Values from experiment

CsLu7S11 (Cmce, 152 atoms per cell, 293 K, diffraction) | measured | conventional cell volume 3819 Å³, or 25.13 Å³ per atom
Sr(RhGe)2 (I4/mmm, Z = 2, powder XRD) | measured | conventional cell volume 188.5 Å³, or 18.85 Å³ per atom
InP (F-43m, Z = 4, diffraction) | measured | conventional cell volume 203.3 Å³, or 25.41 Å³ per atom
Ca2Co2O5 (Pbcm, 72 atoms per cell, 300 K, diffraction) | measured | conventional cell volume 864.8 Å³, or 12.01 Å³ per atom